Simulation summary

Crystal	Space group	Case	Method	Remark	Result	expt.
ZrGeO4	I41/a	-	DFT-PBE	doubtful	hole conductivity effective mass (directional harmonic mean) 1.526 m_e	-
MnOs₃	P6₃/mmc	-	DFT-r2SCAN	-	highest magnetic moment on any atom 3.36 Bohr magnetons; magnetization 0.00 T; magnitude of the spin polarisation of the Fermi-level density of states 0.0 %; magnetic energy difference ΔE = E_other − E_FM (lowest-energy other order) -245 meV per magnetic atom	-
NbSiSe₂Br₆	P1	-	DFT-HSE06	-	calculated smallest direct band-gap energy E_g,dir 1.92 eV	-
Ca₂CoTeO₆	P2₁/c	-	DFT-r2SCAN	-	volume per atom 12 Å³ per atom	-
Sc₂Rh₃Sn₃	P6₃/mcm	-	DFT-r2SCAN	-	crystallographic density D_x 8.22 g/cm3; decomposition energy ΔE_d (compound minus competing phases) 161 meV per atom; cohesive energy 4.95 eV/atom; electronic density of states at the Fermi level N(E_F) 0.55 per eV per atom	-
CaPdH₂	P4/mmm	-	anisotropic Eliashberg theory in PBEsol	-	T_c (aniso. Eliashberg) 0.5 K	-
CsAuTe	Cmcm	-	DFT-r2SCAN	-	crystallographic density D_x 5.85 g/cm3; cohesive energy 2.93 eV/atom	-
SrCa₂Mg₆N₆	P3̄m1	-	r²SCAN with independent particles and HSE06's gap, at long wavelengths	-	independent-particle birefringence Δn in the long-wavelength limit 0.083; long-wavelength refractive index (IPA) 2.22	-
BaP3	C2/m	-	r²SCAN, of the electrons alone, at long wavelengths	-	linear birefringence 0.315; RI 2.976	-
Na2PdC2	P-3m1	-	DFT-r2SCAN	-	crystallographic density D_x 3.27 g/cm3; decomposition energy ΔE_d (compound minus competing phases) 20 meV per atom; cohesive energy 4.33 eV/atom	-
La₃Lu	I4/mmm	temperature: 300	self-consistent phonons (a learned potential corrected by PBEsol, on DFT's structure as the potential relaxed it when warm)	-	minimum static SCPH frequency in the superlattice at 300 K with a PBEsol-corrected potential 15 cm⁻¹; lowest static phonon frequency among modes that double the unit cell at 300 K from SCPH using a potential corrected to PBEsol 28 cm⁻¹; lowest static ω_opt(Γ) (SCPH, 300 K, PBEsol-corrected potential) 63 cm⁻¹; 300 K anharmonicity metric σ computed by SCPH with a machine-learned force field corrected to PBEsol 0.25; average atomic volume at 300 K calculated within SCPH on a PBEsol-corrected potential 32.69 Å³ per atom; vibrational Helmholtz free energy F_vib at T = 300 K from SCPH calculations with a PBEsol-corrected interatomic potential -92.9 meV per atom	-
lonsdaleite germanium (112̄0)	-	4.0 Å film, hydrogen-capped	DFT-r2SCAN	-	nucleus-to-nucleus film thickness excluding hydrogen atoms 1.925 angstrom; shortest distance between non-H atoms 2.422 angstrom	-
alpha-elemental tin	-	at 2 GPa	DFT-r2SCAN	-	volume per atom 34 Å³ per atom	Sn (Fd-3m) at ambient pressure: volume 34.19 Å³/atom (diffraction)
GaSb:Zn ([Zn] = 10^18.1 cm⁻³, growth temperature 675 °C, anion share 0.5)	-	-	VASP (PBEsol)	-	base-10 logarithm of the hole concentration per cm³ 19.52; acceptor energy level 0.0105 eV; dopant supersaturation -0.907 eV	-
La₃Al₁₁	C2/m	Sn atom occupying an Al lattice site (12-fold site), 1 in 22	DFT-PBEsol	-	near-Fermi-level density of states (DOS, window half-width ≈ 0.4 eV) 0.409 states/eV per atom	-
GaAs:C ([C] = 10^15.5 cm⁻³, growth temperature 550 °C, anion share 0.6)	-	-	HSE (33% exact exchange) defect and phase energies with PBEsol corrections in mass action	in holes, at the solubility limit	log₁₀(doping limit/cm⁻³) 9.987	-